Simulation summary

Pd6Ag3Ge [P21/m, #11] by r²SCAN -> Pd 4d projected DOS at the Fermi level (states/eV per Pd atom) 0.37, Ag 4d projected DOS at the Fermi level (states/eV per Ag atom) 0.064, Ge 4s projected DOS at the Fermi level (states/eV per Ge atom) 0.078, Ge 4p projected DOS at the Fermi level (states/eV per Ge atom) 0.34
Pm-3m HoRh(100) on Pnma TiSi(110), fit 4 by r2SCAN+rVV10 -> W_sep 4.07 J m-2, smallest cross-interface atomic separation 2.31 Å, Φ(film) − Φ(substrate) 0.0855 eV
Ba2MnTeO6 [Fm-3m, #225] by r2SCAN+U -> cell volume per atom 14 Å^3/atom [experimental value: volume = 13.82 Å³/atom (2 K, diffraction)]
BaMg3Sn2 [C2/m, #12] by HSE06 with spin–orbit coupling -> thermoelectric power of the undoped crystal at 300 K 14 uV/K, thermoelectric power of the undoped crystal at 600 K 18 uV/K, thermoelectric power of the undoped crystal at 900 K 20 uV/K